Formula & Space group & experimental value & Method & Average volume per atom [Å³ per atom] \\
\hline
B33 TiNi & - & TiNi (P21/m): volume 13.69 Å³/atom (diffraction) & DFT-HSE06 & 13.4 \\
AlTiBiLaO$_6$ & R3, No. 146 & - & DFT-r2SCAN & 11.7 \\